Crystal & Symmetry & Theory & Vibrational entropy (50 K) [J/(mol K)] & Vibrational entropy (100 K) [J/(mol K)] & Vibrational entropy (200 K) [J/(mol K)] & Vibrational entropy (298 K) [J/(mol K)] & Vibrational entropy (600 K) [J/(mol K)] & Vibrational entropy (1000 K) [J/(mol K)] & experimental value \\
\hline
Li5Sn2 & R-3m & r2SCAN & 22.4 & 63.0 & 139.3 & 198.1 & 312.2 & 399.7 & - \\
SrCoIrO6 & P312 & r2SCAN+U & 16.2 & 49.5 & 117.9 & 178.2 & 311.4 & 420.3 & - \\
Ag2GeO3 & Cmc2_1 & r2SCAN & 32.4 & 72.6 & 135.0 & 180.0 & 273.0 & 346.2 & - \\
Al2BiTe4 & P4/nnc & r2SCAN+rVV10 & 56.7 & 127.4 & 224.7 & 288.4 & 406.7 & 494.9 & - \\
Sr2BaS3 & Immm & r2SCAN+rVV10 & 22.8 & 75.0 & 158.4 & 213.6 & 315.6 & 391.2 & - \\
AgTlTe & Pnma & r2SCAN+rVV10 & 51.0 & 94.2 & 143.4 & 172.8 & 224.7 & 263.1 & standard entropy = 169 J/(mol K) (the lower of two values that differ by 6%, at 298 K, by electromotive force measurements) \\
IrCaTeO6 & P-31c & r2SCAN & 10.8 & 39.6 & 105.3 & 164.7 & 297.0 & 405.9 & - \\
AlBiSr3O6 & P2_1/c & r2SCAN & 21 & 74 & 177 & 261 & 432 & 568 & - \\
PuSr2NaO6 & P2_1/c & r2SCAN & 22 & 71 & 167 & 244 & 400 & 524 & - \\
MgBa2SeO6 & Fm-3m & r2SCAN & 11 & 48 & 131 & 203 & 357 & 480 & - \\
Sc2Pr2BaO7 & P4_2/mnm & r2SCAN & 19 & 71 & 181 & 271 & 458 & 606 & - \\
C3H4N4 & P-1 & r2SCAN+rVV10 & 14 & 38 & 79 & 113 & 208 & 308 & - \\
UMoO5 & Pcca & r2SCAN+U & 9.8 & 37.8 & 98.7 & 148.4 & 254.1 & 339.5 & - \\
TlPdF3 & Pm-3m & r2SCAN & 37.5 & 83.0 & 148.0 & 192.0 & 275.5 & 338.0 & - \\
Pb3O3H2I2 & C2/m & r2SCAN & 86 & 168 & 282 & 360 & 512 & 629 & - \\
WTaMnO6 & P4_2nm & r2SCAN+U & 11.7 & 44.1 & 116.1 & 177.3 & 312.3 & 421.2 & - \\